Computed values

At the r²SCAN, of the electrons alone, at long wavelengths level, Ba2TiO4 (dibarium titanate) (Cmcm) shows an optical refractive index of 2.152 and a linear birefringence of 0.037. Experiment gives Ba2TiO4 (P21/c) a refractive index of 1.891 (at 589 nm, least principal value).

At the GGA-PBE level, layered lithium chromite (R-3m) shows an E_form of -2.07 eV per atom.

According to r²SCAN+rVV10, F6 Fe1 O1 V1 (Cmc21) has a largest local moment of 3.93 Bohr magnetons, a volume magnetization μ_0M of 0.00 T and an energy change from FM to the most stable non-FM ordering of -151 meV per magnetic atom.

At the GGA-PBEsol level, MgGeO3 (C2/m) shows an E_form of -2.25 eV per atom. As measured, MgGeO3 (phase not stated) has a formation enthalpy of -1208.3 kJ/mol, or -2.5046 eV/atom (298 K).

According to GGA-PBEsol, CdZrO3 (R-3) has a compression modulus of 149 GPa.

At the a calculation of effective masses (r²SCAN on HSE06's structure, without spin-orbit coupling) level, K2NiF4-type dicalcium germanate (I4/mmm) shows a hole effective mass in the lightest direction of 0.80 mₑ, a hole effective mass in the heaviest direction of 2.33 mₑ, a splitting between the top two valence bands at the VBM of 0.25 eV, a closest approach in energy of the next band to the lowest conduction band in the vicinity of the CBM of 1.42 eV and a minimum splitting between the top two valence bands near the VBM of 0.16 eV.

At the a test of r²SCAN's magnetic order (no splitting calculated) level, Ca3 O6 Os1 (P21/c) shows a HSE06-calculated average altermagnetic (AM) splitting of opposite-spin bands of 0.000 eV.

According to PET-OMat-S (machine-learned potential), rock-salt magnesium monoxide (+1% (110) biaxial strain) has a volume per atom of 9.8 Å3/atom. Experimentally, unstrained MgO (Fm-3m) has a volume of 9.34 Å³/atom (diffraction).